DFT results

C15H13Cl3EuN3O (P-1) / r2SCAN+rVV10 / Cl 3p PDOS per atom integrated over occupied states: 5.5 / occupied Cl 3p band center relative to the valence band maximum: -1.20 eV
As2C2TaTi3 (P3m1, no. 156) / DFT (r2SCAN) / mean Bader charge on titanium atoms: 1.60 e / mean Bader charge on tantalum atoms: 1.64 e / mean Bader charge on carbon atoms: -2.01 e / mean Bader charge on arsenic atoms: -1.20 e
CsF5RbSb (Amm2, no. 38), -0.8% biaxial strain parallel to (100) / hybrid DFT (HSE06) / calculated smallest direct gap: 6.200 eV
CCa2Ru2Si2 (C2/m, no. 12) / DFT (r2SCAN) / electric field gradient (EFG) Vzz at calcium nuclei: -0.50 ×10²¹ V/m² / electric field gradient asymmetry η at the calcium nucleus: 0.02 / magnitude of the Ca quadrupole coupling constant: 0.490 MHz / highest pure quadrupole resonance frequency of calcium: 0.105 MHz / electric field gradient (EFG) Vzz at ruthenium nuclei: 1.59 ×10²¹ V/m² / electric field gradient asymmetry η at the ruthenium nucleus: 0.77
Bi2O2Sr5 (P4/mmm, no. 123) / r2SCAN+rVV10 / Sr RMS displacement per axis at 298 K: 0.107 Å / Bi RMS displacement per axis at 298 K: 0.102 Å / O RMS displacement per axis at 298 K: 0.098 Å
Y2C3 (I-43d), dilute As solute / DFT (r2SCAN) (remark: it replaces C) / enthalpy of dissolution per solute atom at saturation: 3.27 eV / solute relaxation volume: 12.2 Å³ per solute atom / strongest solute–vacancy binding energy among neighboring sites: 3.61 eV
AlO4Ta (C2/m, no. 12), small electron polaron / DFT (r2SCAN) / trapping energy: 0.38 eV / trap level below the conduction band edge: 1.28 eV / lattice deformation energy: 0.90 eV / barrier height for site-to-site hopping: 0.12 eV
Cs4H2S2Se (I4/mmm, no. 139) / r2SCAN+rVV10 / S 3p PDOS per atom integrated over occupied states: 5.0 / occupied S 3p band center relative to the valence band maximum: -1.96 eV
Cl6CoNaY (P-31c, no. 163) / r2SCAN+U+rVV10 / conduction-band density-of-states effective mass: 23 m_0 / Nc at 300 K: 2.7e+21 cm^-3 / separation between the lowest conduction band and the next one of the same spin: 0.71 eV / mh*: 18 m_0 / m*_DOS,h: 18 m_0 / effective density of states for holes at T = 300 K: 1.9e+21 cm^-3
Co3NiPt2 (P3m1, no. 156) / SevenNet-l3i5 (machine-learned potential) / B0: 233 GPa
hexagonal antiperovskite Ba3SbN (P63/mmc) / HSE06 + SOC / intrinsic thermopower at 900 K: 50 μV/K
IrSb2Sr (Cmcm, no. 63) / r2SCAN+rVV10 / bare plasma frequency ωpl: 3.52 eV / Fermi-surface rms average of vF: 5.38 ×10⁵ m/s / ρλ: 23.6 ×10⁻¹⁶ Ω m² / smallest principal plasma frequency: 2.49 eV / ħω_p (max): 4.58 eV / best-axis ρλ: 16.2 ×10⁻¹⁶ Ω m²
AtClK2 (R-3m, no. 166) / hybrid DFT (HSE06) / calculated minimum vertical gap between the valence and conduction bands: 3.99 eV / calculated Eg (with SOC): 3.07 eV / calculated smallest same-k valence-to-conduction gap with SOC: 3.07 eV
AlPtTa2 (P4mm, no. 99) / DFT (r2SCAN) / Ta-5d N(EF) per eV per Ta atom: 0.63 / Pt-5d N(EF) per eV per Pt atom: 0.12 / Al-3p N(EF) per eV per Al atom: 0.16
PdPt2Sr4 (Cm, no. 8) / DFT (r2SCAN) / ρλ along the worst axis: 80.2 ×10⁻¹⁶ Ω m²
BaCaPb (Pnma) / DFT (r2SCAN) / total magnetic moment per atom: 0.0 μB/atom
K3NdO8V2 (P21/m, no. 11) / r2SCAN shifted to the HSE06 gap (remark: 4f levels left out) / photon energy at which the direct absorption coefficient reaches 1 μm⁻¹: 5.27 eV / calculated energy difference ΔE (absorption onset minus band gap): 0.03 eV / photon energy at which the direct absorption coefficient reaches 10 μm⁻¹: 5.47 eV / direct contribution to the absorption coefficient at 589 nm: 0.00 per μm / ideal PCE at 0.5 μm absorber thickness (direct transitions only): 0.0 %
Cu2IrSc6 (Immm, no. 71) / DFT (r2SCAN) / Sc-3d N(EF) per eV per Sc atom: 0.81 / Ir-5d N(EF) per eV per Ir atom: 0.12 / Cu-3d N(EF) per eV per Cu atom: 0.082
PbSe2 (Pa-3, no. 205), substitutional Cl on the Se site, 1 of 16 replaced / hybrid DFT (HSE06) (remark: doubtful: it includes the strain energy of another functional's geometry) / substitutional energy: -0.6 eV
BrClTi (Pmn21, no. 31) / r2SCAN+U+rVV10 / maximum spin moment within an atomic sphere: 1.56 μB / relative energy of the lowest-lying non-altermagnetic spin structure (lowest altermagnet taken as zero): -0.5 meV per magnetic atom
CoNiP (F-43m, no. 216) / r2SCAN + SOC / anisotropy constant K: -0.48 MJ/m³ / magnetic anisotropy energy (MAE): -0.10 meV per magnetic atom
Al4NiRhY2 (Amm2, no. 38) / DFT (r2SCAN) / stiffness matrix element C44: 41.5 GPa / stiffness matrix element C55: 59.7 GPa / stiffness matrix element C66: 96.3 GPa
EuMnO3 (Pnma) / HSE06+D3 / volume per atom: 11 Å³/atom; vs expt.: volume 11.67 Å³/atom (diffraction)
Cl9Fe2Rb3 (P-3m1, no. 164) / r2SCAN+U+rVV10 shifted to the HSE06 gap / photon energy at which the direct absorption coefficient reaches 1 μm⁻¹: 3.02 eV / calculated energy difference ΔE (absorption onset minus band gap): 0.01 eV / photon energy at which the direct absorption coefficient reaches 10 μm⁻¹: 3.32 eV / direct contribution to the absorption coefficient at 589 nm: 0.00 per μm / ideal PCE at 0.5 μm absorber thickness (direct transitions only): 4.4 %
Ta7Mo (C2/m), (112) surface, ending in Ta7Mo over Ta7Mo / DFT (r2SCAN) / work function: 4.8 eV
Au (111)/Tl2BeF4 (100) interface / r2SCAN+rVV10 (remark: this method failed a lab check: work of separation) / interfacial work of separation: 0.424 J/m²
Im-3m Nb(110) on Pnma SrRuO3(100) / r2SCAN+rVV10 / interfacial work of separation: 4.10 J/m² / minimum atom–atom distance between film and substrate: 2.02 Å / contact potential difference (CPD): -0.210 eV
La2Pd2SbAs (P-6m2) / DFT (r2SCAN) / Sb 5s PDOS per atom integrated over occupied states: 1.4 / mean energy of the filled antimony 5s states measured from the Fermi level: -10.19 eV / Sb 5p PDOS per atom integrated over occupied states: 3.7 / mean energy of the filled antimony 5p states measured from the Fermi level: -3.20 eV / As 4s PDOS per atom integrated over occupied states: 1.5 / mean energy of the filled arsenic 4s states measured from the Fermi level: -11.51 eV
Pt7Sc3Si4 (C2/m, no. 12) / DFT (r2SCAN) / mean imaginary part of the interband dielectric function from 800 to 2500 nm: 33
Ga2Ge5La4 (P2/m, no. 10) / DFT (r2SCAN) / stiffness matrix element C44: 56.6 GPa / stiffness matrix element C55: 44.5 GPa / stiffness matrix element C66: 59.9 GPa / stiffness matrix element C15: 1.7 GPa / stiffness matrix element C25: -4.7 GPa / stiffness matrix element C35: 1.5 GPa
Cl2O5Sr3W (Cmcm, no. 63) / DFT (r2SCAN) / electric field gradient (EFG) Vzz at tungsten nuclei: 39.5 ×10²¹ V/m² / electric field gradient asymmetry η at the tungsten nucleus: 0.03
Cl6InK2Pu (P21/c, no. 14) / r2SCAN+rVV10 / size of the spin moment per plutonium atom with spin-orbit interaction included: 4.53 μB / spin contribution to the total magnetic moment with SOC: 4.85 μB per formula unit